With MGGAC, we obtain for Sr2AgO2I [R-3m] a calculated band gap of 3.27 eV.

Calculations on ZnCsI3 [Cmc21, No. 36] with HSE06 hybrid DFT yield a calculated band gap of 4.08 eV.

With SOGGA, we obtain for AgYNa2I6 [R3, No. 146] a calculated band gap of 2.93 eV.

Calculations on the (100) surface of ordered PbSe0.8Te0.2 [I4/mmm, No. 139] (film 8.7 angstroms in thickness) with HSE06 hybrid DFT yield a calculated band gap of 1.37 eV.

Calculations on HfMgNa2O4 [P2/m, No. 10] with HSE06 hybrid DFT yield a calculated band gap of 5.70 eV.

Calculations on antifluorite Mg2Si (-1.2% strain applied along the [001] axis) with HSE06 hybrid DFT yield a calculated band gap of 0.47 eV. As measured, unstrained Mg2Si (antifluorite, Fm-3m) has a band gap of 0.78 eV (indirect, extrapolated to 0 K, electrical measurements).

Calculations on Nb7Ti [P4/mmm, No. 123] with r2SCAN+D3(BJ)-ATM yield a calculated band gap of 0.00 eV. Experiment gives Nb0.875Ti0.125 (alloy, Im-3m) a band gap of 0 eV (a metal, no gap).

With SCAN, we obtain for AlMo4GeC2 [P-6m2, No. 187] a calculated band gap of 0.00 eV.

Calculations on TiSi2C3 [Pmm2] with HSE03 yield a calculated band gap of 1.84 eV.

With HSE06 hybrid DFT, we obtain for C12H23PSe [P-1, No. 2] a calculated band gap of 5.00 eV.

Calculations on Ca3Mn2W2O12 [P1] with HSE06 hybrid DFT yield a calculated band gap of 2.64 eV.

With MN15-L, we obtain for Co2RhMgC [P4/mmm, No. 123] a calculated band gap of 0.00 eV.

With r2SCAN meta-GGA, we obtain for La10Ge3Bi3 [P-62m, No. 189] a calculated band gap of 0.00 eV.

Calculations on Sc2Y2O [P4/mmm, No. 123] with rev-vdW-DF2 yield a calculated band gap of 0.00 eV.

With HSE06 hybrid DFT, we obtain for In4GeSe4 [Pa-3] a calculated band gap of 1.47 eV.

With HSE06 hybrid DFT, we obtain for PCl6I [P-421m, No. 113] a calculated band gap of 3.27 eV.

Calculations on Cs4Mn3AsF15 [P21/m, No. 11] with r2SCAN+U yield a calculated band gap of 2.46 eV.

Calculations on MgIn2SnBr6 [R3] with HSE06 hybrid DFT yield a calculated band gap of 3.35 eV.

Calculations on PtGe2O6 [P42/mnm, No. 136] with r2SCAN meta-GGA yield a calculated band gap of 1.95 eV.

Calculations on 1T-PtS2 [P-3m1, No. 164] with rVV10 yield a calculated band gap of 0.27 eV. Experiment gives it a band gap of 0.95 eV.

Calculations on ordered Mg0.5Zn0.5O [Pmn21, No. 31] ((001) biaxial strain, ε = +0.8%) with DD-r2SCANH yield a calculated band gap of 4.71 eV. Measurements on Mg0.5Zn0.5O (alloy) find a band gap of 4.5 eV (film).

Calculations on BaZn2As2O8 [R-3, No. 148] with r2SCAN meta-GGA yield a calculated band gap of 3.50 eV.

Calculations on Cr5InS8 [C2/m, No. 12] with r2SCAN meta-GGA yield a calculated band gap of 1.01 eV.

Calculations on B3PAsSb [P3m1, No. 156] ((0001) biaxial strain, ε = -1.5%) with HSE06 hybrid DFT yield a calculated band gap of 0.93 eV.

Calculations on Be2Si2C3 [I-4m2, No. 119] with GW (G0W0@r2SCAN) yield a calculated band gap of 1.81 eV.

Calculations on Cr2MoVN4 [P-6m2] (-1.5% biaxial strain in the (0001) plane) with r2SCAN meta-GGA yield a calculated band gap of 0.00 eV.

With HSE06 hybrid DFT, we obtain for WTiSi [I4mm, No. 107] a calculated band gap of 0.00 eV.

Calculations on MgGeO3 [C2/m] with GW (G0W0@r2SCAN) yield a calculated band gap of 5.68 eV. Measurements on MgGeO3 (Pbca) find an optical gap of 5.68 eV (polycrystal, 295 K, diffuse reflectance).

With r2SCANh, we obtain for Li3BrICl [Cc, No. 9] ((100) biaxial strain, ε = +1.5%) a calculated band gap of 5.64 eV.

With HSE06 hybrid DFT, we obtain for Au2CaSrP2 [P-3m1, No. 164] a calculated band gap of 0.00 eV.

With CAM-B3LYP, we obtain for Mg7Se2Te5 [R3m] (+3.6% shear strain between [11-20] and [0001]) (remark: doubtful: the k-mesh, or the interpolation on it, may be too coarse) a calculated band gap of 7.71 eV.

With vdW-DF-C09, we obtain for TlY2RbTe4 [P-6m2, No. 187] a calculated band gap of 1.15 eV.